Calculated properties

Task: estimate the r2SCAN meta-GGA result for Zr2Co (C2/m).
Answer: E above hull 55 meV/atom, N(E_F) 0.81 per eV per atom, bare electronic specific heat coefficient γ 5.73 mJ/(mol K²) and density 7.14 g/cm3
Experiment gives Zr2Co (I4/mcm) a Sommerfeld coefficient of 27.99 mJ/(mol K²) (at a low temperature, by calorimetry).

Task: estimate the PBEsol+DMFT result for LaTi2Co2 (Fmmm).
Answer: linear specific heat coefficient γ 15.405 mJ/(mol K²)

Task: estimate the PBEsol+DMFT result for the (0001) surface of Co4Ni3 (P63/m) (4.0 Å film).
Answer: linear specific heat coefficient γ 210.28 mJ/(mol K²)

Q: What does r2SCAN meta-GGA give for Ra2LuIrO6 (Fm-3m)?
A: The E above hull is 0.0 meV/atom, the cohesive energy is 5.70 eV/atom, the N(E_F) is 0.30 per eV per atom, the bare electronic specific heat coefficient γ is 7.1 mJ/(mol K²), the density is 10.35 g/cm3 and the formation energy E_f calculated with spin–orbit coupling (SOC) is -2.565 eV/atom.